Crystal  Symmetry  Case  experiment  Theory  Remark  Result
ordered In0.2Ga0.2Al0.6P  R3m, No. 160  biaxially strained by +3.6% in the (0001) plane, cell otherwise fixed  -  SCAN  -  mean electron effective mass 0.16 m_e
Sc2O2(SeO3)  P2_1/c, No. 14  (100) surface, O-terminated, with Se beneath  -  r²SCAN  -  surface energy 0.6 J/m2
Tl3AsO4  P63  (10-10) surface  -  r²SCAN  -  surface ionization energy 5.6 eV
alpha-GeS  -  sulfur-site vacancy (VS)  -  r2SCAN+rVV10 with HSE06 band edges  further charges may be stable  unpaired electrons (charge +2) 0.00; unpaired electrons (charge +1) 1; unpaired electrons (charge 0) 0.00; unpaired electrons (charge -1) 1; unpaired electrons (charge -2) 0.00
InGaP2  P3m1  bands: hse06, direction: fastest, kelvin: 300, field: 20, length: 50, height: 0.5  -  ensemble Monte Carlo (on r2SCAN's valleys corrected by HSE06, with an input set by hand)  with an input chosen by hand  mean velocity of electrons over their first 50 nm at 20 kV/cm 1.78 10⁷ cm/s; electron mobility along the field by Monte Carlo 3400 cm²/(V s)
K2Pb2O3  I2_13, No. 199  -  -  vdW-DF-cx  -  net magnetic moment 0.0 μB/atom
PrCoAl4  Pmma, No. 51  -  -  r²SCAN  -  states at the Fermi level per eV per atom of its element (Pr 5d) 0.51; states at the Fermi level per eV per atom of its element (Co 3d) 0.40; states at the Fermi level per eV per atom of its element (Al 3p) 0.097
Au6GaSb2  C2/m  -  -  r²SCAN  -  plasma frequency 4.56 eV; rms Fermi velocity 7.22 ×10⁵ m/s; resistivity times mean free path 18.3 ×10⁻¹⁶ Ω m²; lowest plasma frequency 4.27 eV; highest plasma frequency 4.92 eV; resistivity times mean free path along best axis 16.3 ×10⁻¹⁶ Ω m²
Nb3Ru5B2  P4/mbm, No. 127  Ru-99 Moessbauer spectrometry  -  r²SCAN  -  mean isomer shift against Ru metal -0.11 mm/s
SrAg2Br4  C2/m, No. 12  -  -  r2SCAN+rVV10  -  electrons per atom (filled shells, Ag 4d) 9.9; band centre from the valence band top (filled shells, Ag 4d) -2.06 eV; electrons per atom (filled shells, Br 4p) 5.7; band centre from the valence band top (filled shells, Br 4p) -1.96 eV
MgLaCu2Al  I-4m2, No. 119  -  -  r²SCAN  -  lowest optical phonon at the zone centre (negative if imaginary) 103.3 cm⁻¹
SrIrPdAl2  P4/nmm, No. 129  -  -  r²SCAN  -  absorption of a small sphere in water (400 to 700 nm) 21 μm²/μm³; absorption of a small sphere in water (700 to 1350 nm) 5.5 μm²/μm³
Au2S  Pn-3m  -  density 11 g/cm³ (cubic, 298 K), bulk modulus 18.6 GPa (cubic cuprite-type, powder, 300 K, diamond-anvil cell synchrotron XRD)  r²SCAN  -  shear modulus 4.7 GPa; Young's modulus 13.9 GPa; Poisson ratio 0.47; density 9.62 g/cm³; hydrostatic bulk modulus 78.1 GPa; universal anisotropy index 0.37
Cu2Al3  I4/mmm  -  -  HSE  -  lowest optical phonon at the zone centre (negative if imaginary) 67.13 cm⁻¹
Ge/Si0.28125Ge0.65625Sn0.0625 heterostructure on a (001) Si0.25Ge0.75 substrate  -  -  -  HSE06+SOC  -  electron barrier from the first layer into the second -0.043 eV; hole barrier from the first layer into the second 0.148 eV; theoretical first layer's gap 0.704 eV; theoretical second layer's gap 0.808 eV
Sn2O3  R-3, No. 148  -  -  rev-vdW-DF2  -  volume 17 Å³/atom